First-principles data

Cu1 O8 P2 V1 (P21/m) by r2SCAN shifted to the HSE06 gap => refractive index at long wavelengths 1.94, electronic permittivity 3.78, refractive index at 589 nm 2.03, birefringence at long wavelengths 0.136, birefringence at 589 nm 0.188, onset of direct absorption at 1 per μm 2.78 eV
TmCuSn (P63/mmc) by HSE06 (remark: 4f levels left out) => theoretical band gap 0.00 eV
Al1 Cu2 Mn1 Te4 (I-42m) by r2SCAN+rVV10 => rms displacement along one axis at 0 K (Cu) 0.052 Å, rms displacement along one axis at 0 K (Mn) 0.051 Å, rms displacement along one axis at 0 K (Al) 0.056 Å, rms displacement along one axis at 0 K (Te) 0.041 Å
Cmcm TiSi2(021) on Ia-3 Ho2O3(110) by r2SCAN+rVV10 with HSE06 band edges (remark: this method failed a lab check: a barrier's change between two metals on one substrate; 4f levels left out) => electron barrier 1.35 eV, hole barrier 4.18 eV
B1 In2 N1 P2 (Cm), [001] axis strained uniaxially by -1.5% by HISS => theoretical band gap 0.89 eV
Al4 V2 Y1 (I4/mmm) by MACE-MPA-0 (machine-learned potential) (remark: without LO-TO splitting) => highest zone-center phonon 325 cm-1
Cd4 O1 S3 (Pmn21), Cd-site vanadium, 2a (0, 0.82, 0.45) by HSE06 (remark: further charges may be stable) => transition level above valence band (+2/+1) 0.47 eV, transition level below conduction band (+2/+1) 1.30 eV
CsAsS (C2/m) by r2SCAN+rVV10 shifted to the HSE06 gap => refractive index at 589 nm (along b) 2.13, refractive index at 589 nm (at 21° from a) 2.13, refractive index at 589 nm (at 36° from c) 2.62
In4 La1 Rh2 Y1 (C2/m), at 4.5 GPa by PBEsol => density of states within about 0.4 eV of the Fermi level 0.498 states/eV per atom
Al1 Cu2 Ni1 (I-4m2) by PBEsol => bulk modulus 170 GPa
CoCrP2 (Pmc21), neutral O interstitial, 32-atom cell, from the pure elements by r2SCAN (remark: doubtful) => formation energy 1.27 eV
C13H8BrNOS (P21) by r2SCAN+rVV10 shifted to the HSE06 gap => onset of direct absorption at 1 per μm 3.38 eV, theoretical onset above band gap 0.01 eV, onset of direct absorption at 10 per μm 3.38 eV, direct absorption at 589 nm 0.00 per μm, efficiency of an ideal solar cell 0.5 μm thick by direct absorption 1.6 %
Al1 O3 Sc1 (P21/m) by MACE-MPA-0 (machine-learned potential) => volume 12.2 Å³/atom [expt.: Al1 O3 Sc1 (Pnma): volume 9.30 Å³/atom (diffraction)]
Tl2B2Se7 (C2/c) by r2SCAN+rVV10 => bulk over shear modulus 2.73, longitudinal sound speed 2.50 km/s, transverse sound speed 1.24 km/s, mean sound speed 1.39 km/s, Debye temperature 141 K, minimum lattice thermal conductivity 0.32 W/(m K)
Rb4IrS4 (C2/m) by HISS (remark: not the ground state) => elastic Debye temperature 165.6 K
LaAg5F8 (I-4m2), electrons by r2SCAN + SOC => Seebeck coefficient at 600 K (doping 1e+18 per cm³) -509 μV/K, Seebeck coefficient at 600 K (doping 1e+19 per cm³) -313 μV/K, Seebeck coefficient at 600 K (doping 1e+20 per cm³) -135 μV/K
InSiP3 (Pnma) by r2SCAN + SOC => valence spin splitting 0.00 meV, valence spin splitting coefficient α 0.00 eV Å, conduction spin splitting 0.00 meV, conduction spin splitting coefficient α 0.00 eV Å
Al1 Cu2 Ga1 Se4 (I-42m) by r2SCAN => hole mass (in the ab plane) 0.67 m_e, hole mass (along c) 0.86 m_e
MnCoGa2 (P4/mmm) by r2SCAN + SOC => orbital moments (spins along c, Co) 0.055 μB, orbital moments (spins along a, Co) 0.077 μB
HP2-SiS2 (111) surface, terminated by S over Si and 4 S by r2SCAN => filled surface states above valence top 0.34 eV, tensile surface stress averaged over directions 0.0 N/m
In2 Ni1 Rh4 Zn1 (P4/mmm) by r2SCAN => site moments (Ni) 1.18 μB, site moments (Rh) 0.33 μB
Ag1 Cu1 In2 Se4 (I-4), electron carriers by r2SCAN + SOC (remark: The undoped crystal's own electrons and holes change the coefficient by 10 μV/K or more up to 10¹⁸ per cm³ at 600 K and up to 10¹⁹ at 900 K, and the second set's often at heavier doping and lower temperature too. Those values hang on the gap, and on giving electrons and holes the same relaxation time. r2SCAN usually makes a gap too narrow. HSE06 gives these bands a gap of 0.77 eV) => highest power factor over relaxation time (with a coefficient of at least 100 microvolt per K, 300 K) 0.62 ×10¹⁰ W/(m K² s), highest power factor over relaxation time (with a coefficient of at least 100 microvolt per K, 600 K) 2.0 ×10¹⁰ W/(m K² s), highest power factor over relaxation time (with a coefficient of at least 100 microvolt per K, 900 K) 3.9 ×10¹⁰ W/(m K² s)
Y3Cu2Sn4 (C2/m) by r2SCAN => states at Fermi level with spin-orbit coupling 0.39 per eV per atom
Mg1 Rh5 Sc2 Si2 (P4/mbm) by r2SCAN => plasma frequency 3.21 eV, rms Fermi velocity 4.89 ×10⁵ m/s, resistivity times mean free path 24.6 ×10⁻¹⁶ Ω m², lowest plasma frequency 1.51 eV, highest plasma frequency 5.12 eV, resistivity times mean free path along best axis 10.1 ×10⁻¹⁶ Ω m²